DFT results

Measurements on SiO2 (amorphous, fused silica) find a band gap of 9.0 eV (298 K).
Q: What does DD-r2SCANH give for SiO2 [C2221]?
A: The theoretical band gap is 10.40 eV.

Q: What does DFT (r2SCAN) give for monoclinic B$_{2}$Br$_{3}$I$_{3}$ [Pm] (at p = 4 GPa)?
A: The theoretical band gap is 2.87 eV.

Q: What does DD-r2SCANH give for Si(CN2)2 [Pn-3m]?
A: The theoretical band gap is 7.60 eV.

In experiments on bulk BiOBr (P4/nmm), the band gap is 2.87 eV.
Task: estimate the DFT (PBEsol) result for a 2D sheet of tetragonal bismuth oxybromide [P4/nmm] (3-layer).
Answer: theoretical band gap 2.23 eV

Task: estimate the DFT (PBEsol) result for HfCoB3 [Cmcm].
Answer: theoretical band gap 0.00 eV

Q: What does DFT (r2SCAN) give for orthorhombic Au$_{4}$In$_{2}$SnBi [Fmmm]?
A: The theoretical band gap is 0.00 eV.

Q: What does AK13 give for rhombohedral Bi$_{3}$AsSe$_{6}$ [R3m] (under biaxial strain of +2% in the (0001) plane, other dimensions fixed)?
A: The theoretical band gap is 0.67 eV.

Q: What does evGW0@r2SCAN give for monoclinic Ba$_{4}$Sr$_{3}$MgSn$_{4}$ [Pm]?
A: The theoretical band gap is 0.27 eV.

Experimentally, WC (P-6m2) has a band gap of 0 eV (a metal, no gap).
Q: What does SCAN give for δ-tungsten carbide?
A: The theoretical band gap is 0.00 eV.

Q: What does evGW@r2SCAN give for orthorhombic pentafluorophenylsilver [Cmcm]?
A: The theoretical band gap is 5.86 eV.

Task: estimate the hybrid DFT (HSE06) result for RbPrHP3O10 [P-1] (remark: 4f levels left out).
Answer: theoretical band gap 7.35 eV

Q: What does HSEsol give for the (110) surface of tetragonal Mg$_{4}$CuO$_{5}$ [I4/mmm] (t$_{film}$ = 4.2 Å)?
A: The theoretical band gap is 2.18 eV.

Q: What does hybrid DFT (HSE06) give for a random mixed crystal of Mo$_{0.75}$Pt$_{0.25}$S$_{2}$ [R3m] (remark: The cell didn't keep the structure that is given, since its atoms lie 0.32 Å (rms) from their sites, so its values are those of a distorted form)?
A: The theoretical band gap is 0.59 eV.

Q: What does hybrid DFT (HSE06) give for triclinic Na$_{2}$Li$_{2}$MoO$_{4}$ [P$\bar{1}$]?
A: The theoretical band gap is 1.95 eV.

Q: What does hybrid DFT (HSE06) give for Zn8Se7S [F-43m]?
A: The theoretical band gap is 2.47 eV.

Task: estimate the hybrid DFT (HSE06) result for rhombohedral Nd$_{6}$OsO$_{12}$ [R$\bar{3}$] (remark: 4f levels left out).
Answer: theoretical band gap 1.44 eV

Q: What does hybrid DFT (HSE06) give for Cs2BeCrSe4 [Fddd]?
A: The theoretical band gap is 1.49 eV.

Q: What does DFT (PBEsol) give for hexagonal V$_{4}$ZnC$_{2}$As [P$\bar{6}$m2] (+0.75% axial strain in the [11$\bar{2}$0] direction)?
A: The theoretical band gap is 0.00 eV.

Experiment gives ZnGeP2 (I-42d) a band gap of 2.2 eV (chalcopyrite, 0 K, direct).
Task: estimate the hybrid DFT (HSE06) result for chalcopyrite zinc germanium phosphide.
Answer: theoretical band gap 1.91 eV

Q: What does hybrid DFT (HSE06) give for monoclinic Zn$_{2}$Si$_{2}$AsP$_{3}$ [C2]?
A: The theoretical band gap is 1.90 eV.

Task: estimate the DFT-LDA result for tetragonal Mg$_{3}$ZrIr$_{4}$ [P4/mmm].
Answer: theoretical band gap 0.00 eV

Q: What does DFT (r2SCAN) give for trigonal Rb$_{2}$LiAlH$_{6}$ [P$\bar{3}$m1]?
A: The theoretical band gap is 3.07 eV.

Task: estimate the hybrid DFT (HSE06) result for monoclinic C$_{6}$H$_{3}$Li$_{2}$N$_{3}$O$_{7}$ [P2$_{1}$].
Answer: theoretical band gap 4.27 eV

When KBiSe2 (R-3m) is measured, the band gap is 1.09 eV (powder, diffuse reflectance).
Q: What does r2SCAN with spin-orbit coupling give for KBiSe2 [R-3m] (on the r2SCAN+rVV10 structure)?
A: The theoretical band gap is 0.96 eV.